Simulation summary

According to r2SCAN meta-GGA, PdCu₂Au in Pmmn, No. 59 has a plasma frequency of 6.59 eV, a rms Fermi velocity of 9.25 ×10⁵ m/s, a resistivity times mean free path of 10.8 ×10⁻¹⁶ Ω m², a lowest plasma frequency of 6.27 eV, a highest plasma frequency of 6.76 eV and a resistivity times mean free path along best axis of 10.3 ×10⁻¹⁶ Ω m².
According to r2SCAN+rVV10, La8Sb3Te4Se in R-3m has a unscreened plasma energy of free electrons of 3.33 eV, a least unscreened plasma energy over polarisations of 3.19 eV, a lowest plasmon of 1.38 eV, a width of clear window above plasmon of 0.00 eV, a sunlight absorbed by an opaque piece of 60 % and a daylight through a 10 nm film of 58 %.
At the r2SCAN+rVV10 level, RuIrSe4 in P21/c shows a magnetic moment of 0.00 μB/atom.
According to r2SCAN meta-GGA, Cd₆RhO₈ in Fm3̄m, No. 225 has a mean Bader basin volume (Cd) of 14.5 Å³, a mean Bader basin volume (Rh) of 10.7 Å³ and a mean Bader basin volume (O) of 12.8 Å³.
At the r2SCAN with HSE06 band edges level, C on O's site in BeSeO3·H2O in P212121 (site 4a at 0.21 0.83 0.88) shows a transition level above valence band (+4/+3) of 0.63 eV, a transition level below conduction band (+4/+3) of 5.95 eV, a transition level above valence band (+3/+2) of 0.84 eV, a transition level below conduction band (+3/+2) of 5.74 eV, a transition level above valence band (+2/+1) of 1.75 eV and a transition level below conduction band (+2/+1) of 4.83 eV.
According to r2SCAN meta-GGA, K2NiF4-type K₂MgF₄ (at 300 K) has a lattice thermal conductivity within one 100 nm grain (a) of 4.1 W/(m K), a lattice thermal conductivity within one 100 nm grain (b) of 4.1 W/(m K) and a lattice thermal conductivity within one 100 nm grain (c) of 1.7 W/(m K).
According to DFT (PBEsol), CV₂ in P3̄m1, No. 164 (-1.2% uniaxial strain along [11-20]) has a density of states within about 0.2 eV of the Fermi level of 0.519 states/eV per atom, an energy relative to the unstrained cell of 1.767 meV/atom and a uniaxial stress, positive in tension of -4.471 GPa.
At the HSE06 hybrid DFT level, YCrSe₃ in Pnma, No. 62 shows a computed band gap of 0.72 eV.
According to r2SCAN meta-GGA, Sc5CoRh4 in P4/mmm has a plasma frequency of 3.16 eV, a rms Fermi velocity of 4.99 ×10⁵ m/s, a resistivity times mean free path of 26.6 ×10⁻¹⁶ Ω m², a lowest plasma frequency of 2.23 eV, a highest plasma frequency of 3.54 eV and a resistivity times mean free path along best axis of 21.2 ×10⁻¹⁶ Ω m².
According to r2SCAN+rVV10, KTlWS₄ in P2₁/m, No. 11 has a distance to the next valence band of 0.02 eV.
At the r2SCAN+rVV10 level, minyulite (KAl₂(PO₄)₂F·4H₂O) shows a volume of 9.5 Å³/atom. Experimentally, KAl2(PO4)2F·4H2O (Pba2) has a volume of 9.66 Å³/atom (diffraction).
According to r2SCAN+rVV10, a trigonal La₂O₃(0001)/InGaO₃(101̄2) stack, fit 3 has a work of separation of 1.43 J/m², a shortest distance across of 1.85 Å and an interface dipole of -1.67 eV.
At the r2SCAN meta-GGA level, Pt₇Sn in Fm3̄m, No. 225 shows a field gradient Vzz (Sn) of 0.00 ×10²¹ V/m².
At the HSE06+D3 level, rhombohedral Se in R-3 (at 1.5 GPa) (remark: doubtful: two programs disagree under rev-vdW-DF2) shows a computed band gap of 2.09 eV. Experiment gives Se (rhombohedral (Se6 rings), R-3) at ambient pressure a band gap of 1.9 eV.
According to r2SCAN shifted to the HSE06 gap, RbKV₂O₆ in C2/c, No. 15 has a refractive index at long wavelengths of 1.80, an electronic permittivity of 3.23, a refractive index at 589 nm of 1.84, a birefringence at long wavelengths of 0.150, a birefringence at 589 nm of 0.160 and a Abbe number of 26.
At the r2SCAN+rVV10 level, F-43m ZnS(110) on P63mc GaN(10-10), fit 2 shows a work of separation of 1.60 J/m², a shortest distance across of 1.99 Å and an interface dipole of 0.252 eV.
At the HSE06 hybrid DFT level, HfO₂ in Pmn2₁, No. 31 (+1.12% shear strain between [100] and [010]) shows a mean distance to the nearest neighbour of 2.073 Å, a shortest distance from Hf to its first shell of neighbours of 2.062 Å and a longest distance from Hf to its first shell of neighbours of 2.299 Å.
At the r2SCAN meta-GGA level, K₃NbO₃S in P2₁/m, No. 11 shows a field gradient Vzz (Nb) of 4.60 ×10²¹ V/m², a field gradient's asymmetry (Nb) of 0.39, a quadrupole coupling size (Nb) of 35.6 MHz, a highest NQR line (Nb) of 5.86 MHz, a field gradient Vzz (S) of 1.43 ×10²¹ V/m² and a field gradient's asymmetry (S) of 0.75.
At the HSE06 hybrid DFT level, Ta₂VN₃ in Cm, No. 8 shows a formation energy of -1.27 eV/atom.
At the r2SCAN+rVV10 level, Ba₂YPuS₆ in P2₁/c, No. 14 shows an electrons per atom (filled shells, Ba 5p) of 6.0, a band centre from the valence band top (filled shells, Ba 5p) of -11.67 eV, an electrons per atom (filled shells, Y 4d) of 1.9, an electrons per atom (filled shells, Pu 6d) of 2.7, an electrons per atom (filled shells, Pu 5f) of 5.0 and a band centre from the valence band top (filled shells, Pu 5f) of -1.28 eV.
According to r2SCAN+U, AgCuRh₂O₄ in P3̄m1, No. 164 has a formation energy of -0.77 eV/atom.
At the PET-OMat-S (machine-learned potential) level, CdAl₂Te₂Se₂ in C2, No. 5 (remark: without LO-TO splitting) shows a highest zone-center phonon of 344 cm-1.
According to r2SCAN+SOC, conduction electrons in AgInTeSe in Cc, No. 9 (remark: The undoped crystal's own electrons and holes change the coefficient by 10 μV/K or more up to 10¹⁸ per cm³ at 900 K, and the second set's often at heavier doping and lower temperature too. Those values hang on the gap, and on giving electrons and holes the same relaxation time. r2SCAN usually makes a gap too narrow. HSE06 gives these bands a gap of 0.81 eV) has a highest power factor over relaxation time (300 K) of 0.91 ×10¹⁰ W/(m K² s), a highest power factor over relaxation time (600 K) of 2.6 ×10¹⁰ W/(m K² s) and a highest power factor over relaxation time (900 K) of 4.8 ×10¹⁰ W/(m K² s).
At the r2SCAN+SOC level, NbFe2Ni8 in C2/m shows an orbital moments (spins along b, Nb) of -0.007 μB.
According to DFT-LDA, Hf₂NbSi₂Ge in Cmmm, No. 65 (remark: doubtful: it includes the strain energy of another functional's geometry) has a formation energy of -0.47 eV/atom.
At the r2SCAN meta-GGA level, HfAgAu in I4mm, No. 107 shows a Curie Weiss temperature of 90 K.
According to r2SCAN meta-GGA, BaRhCuZn in R3m, No. 160 has an electron phonon coupling lambda of 0.37, a three lowest branches share of lambda of 46 %, a superconducting temperature of 0.00 K, a superconducting temperature anisotropic of 0.00 K, a Sommerfeld coefficient with phonon enhancement of 6.5 mJ/(K² mol of formula units) and a states of both spins at Fermi level of 0.51 per eV per atom.
At the r2SCAN meta-GGA level, Sc₃Ru₃GeP₂ in P6̄2m, No. 189 (remark: metallic, and in good metals electrons carry most of the heat) shows a bulk over shear modulus of 1.82, a longitudinal sound speed of 6.73 km/s, a transverse sound speed of 3.79 km/s, a mean sound speed of 4.22 km/s, a Debye temperature of 505 K and a minimum lattice thermal conductivity of 1.3 W/(m K).
At the DFT (PBEsol) level, PuIn₃ in P4/mmm, No. 123 (+1.6% biaxial strain in the (001) plane) (remark: not the ground state) shows a computed band gap of 0.00 eV.
According to r2SCAN meta-GGA, La₃Ru in Pnma, No. 62 has a plasma energy (a) of 1.8 eV, a plasma energy (b) of 1.9 eV and a plasma energy (c) of 1.7 eV.
According to DFT (PBEsol), Rb2FeRuO6 in R3m has a formation energy of -1.31 eV/atom.
At the r2SCAN meta-GGA level, PtAuZn in Amm2, No. 38 shows a plasma frequency of 5.81 eV, a rms Fermi velocity of 10.5 ×10⁵ m/s, a resistivity times mean free path of 15.8 ×10⁻¹⁶ Ω m², a lowest plasma frequency of 4.67 eV, a highest plasma frequency of 6.89 eV and a resistivity times mean free path along best axis of 11.6 ×10⁻¹⁶ Ω m².